DFT results

Cs₄Ca₂Cl₄I₃Br [#38] | PBE0 | theoretical E_gap 6.04 eV
CaMgZnGa₂ [#119] | r2SCAN meta-GGA | incompressibility 55 GPa
cubic calcium titanium trioxide [#221], (2 1 0)-oriented surface, terminated by half a layer of CaO over TiO₂, from the bulk band edges | r2SCAN meta-GGA | surface ionization energy 6.16 eV
junction between GaSb and GaSb₀.₆₂₅As₀.₃₇₅, (001) orientation, at the in-plane lattice constant of GaSb | HSE06 + spin-orbit coupling | conduction-band offset (GaSb0.625As0.375 minus GaSb) -0.377 eV | valence-band offset (GaSb minus GaSb0.625As0.375) 0.041 eV | theoretical band gap of GaSb 0.589 eV | theoretical band gap of GaSb0.625As0.375 0.254 eV
BaSrZn2O2Se2 [P3m1], N on O's site, site 1c at 2/3 1/3 0.93 | HSE06 hybrid DFT | (+1/0) donor level above the valence band 0.56 eV | (+1/0) donor level below the conduction band 2.57 eV | (0/-1) acceptor level above the valence band 1.91 eV | (0/-1) acceptor level below the conduction band 1.22 eV
C₁₇H₁₆N₂ [#2], C-site vacancy (V_C), site 2i at 0.15 0.85 0.67 | DD-RSH-CAM | (0/-1) acceptor level above the valence band 4.35 eV | (0/-1) acceptor level below the conduction band 0.99 eV
Nb₂RhTe₆ [#12] | r2SCAN+rVV10 | area-normalized exfoliation energy 31.1 meV/Å² | E_exfoliation 128 meV atom⁻¹ | exfoliation energy from a more stable stacking 31.4 meV/Å² | monolayer DOS at E_F 0.63 per eV per atom | single-layer work function Φ 5.22 eV
Bi₂IrVTe₆ [#14] | r2SCAN+rVV10 | net magnetization 0.00 μB per atom
Fe2RuSi [P4mm] | r2SCAN meta-GGA | net magnetization 0.00 μB per atom [experiment: Fe2RuSi (Fm-3m): saturation moment per atom 1.218 μB (saturation magnetization at 5 K)]
Ta₂W₂Ru [#139] | r2SCAN meta-GGA | V_zz(Ta) 1.33 ×10²¹ V/m² | EFG asymmetry parameter η at the Ta site 0.00 | abs(C_Q) for Ta 102 MHz | maximum tantalum nuclear quadrupole resonance (NQR) frequency 21.8 MHz | V_zz(W) 3.93 ×10²¹ V/m² | EFG asymmetry parameter η at the W site 0.00
Sc₂CuPdAl₂ [#12] | r2SCAN meta-GGA | mean bond length between the Sc site and its 16 nearest neighbours 3.088 angstrom
TbPo [#225] | r2SCAN+rVV10 | incompressibility 62 GPa
pyrochlore lutetium digermanate [#227] | r2SCAN meta-GGA | formation energy relative to the convex hull 0.0 meV atom⁻¹ | atomization energy per atom 6.14 eV/atom | D_calc 8.53 g/cc
Ba2Cu3AgSb4 [P-4m2] | r2SCAN+rVV10 | Fermi-level DOS projected onto Ba 5d orbitals (per eV per Ba atom) 0.18 | Fermi-level DOS projected onto Cu 3d orbitals (per eV per Cu atom) 0.16 | Fermi-level DOS projected onto Ag 4d orbitals (per eV per Ag atom) 0.097 | Fermi-level DOS projected onto Sb 5s orbitals (per eV per Sb atom) 0.031 | Fermi-level DOS projected onto Sb 5p orbitals (per eV per Sb atom) 0.51
RbAuCl₄ (rubidium tetrachloroaurate(III)) [#15] | r2SCAN meta-GGA | formation energy per atom -1.13 eV/atom [experiment: formation enthalpy -614 kJ/mol (isoperibol solution calorimetry)]
CaGaN [P4/nmm] | r2SCAN+rVV10 | mean specific surface energy of the Wulff polyhedron 0.88 J/m^2 | percentage area of the main crystallographic form in the equilibrium habit 68 % | flatness of the crystal's equilibrium form 1 | elongation of the equilibrium crystal shape 1.351 | particle sphericity from the Wulff construction 0.82 | energy of formation for a particle 5 nanometres in size -0.781 eV/atom